DFT results

Al₄AuCu (I422), in the unit cell of Mg₄AuCu
functional: DFT-PBEsol
calculated band gap Eg: 0.00 eV

NiGa2Se4 (P-3m1), at 600 K
functional: r2SCAN+rVV10
grain-interior phonon thermal conductivity parallel to a at 100 nm grain size: 4.9 W/(m K)
b-axis lattice thermal conductivity of a single 100 nm grain: 4.9 W/(m K)
c-axis lattice thermal conductivity of a single 100 nm grain: 0.44 W/(m K)

Sm₂Ti₂O₅S₂ (I4/mmm), Mg replacing Sm, in the growth limit that most favours this defect
functional: r2SCAN with HSE06 band edges
remark: further charges may be stable
formation energy at the VBM for charge state 0: 2.06 eV
formation energy at the VBM for charge state -1: 2.34 eV

BaNi₂(PO₄)₂ (R-3), T/K = 600
functional: r2SCAN+U
grain-interior phonon thermal conductivity parallel to a at 100 nm grain size: 2.8 W/(m K)
b-axis lattice thermal conductivity of a single 100 nm grain: 2.8 W/(m K)
c-axis lattice thermal conductivity of a single 100 nm grain: 1.2 W/(m K)

Ca₂MgO₃ (P-3m1)
functional: a hybrid's calculation of manganese's light (HSE06 ΔSCF on r2SCAN+U's structure, scaled to measurement)
Eem(Mn²⁺): 1.822 eV

Pb₃S₂Te (Immm)
functional: DFT-PBEsol
lowest zone-center optical phonon frequency (negative if imaginary): -34.18 1/cm

Zn₂InCr₃S₈ (R-3m)
functional: DFT (r2SCAN)
shear elastic modulus: 43 GPa
Young's modulus of elasticity: 112 GPa

NiAlSi (R-3m)
functional: DFT (r2SCAN)
mean atomic volume: 13.8 Å3/atom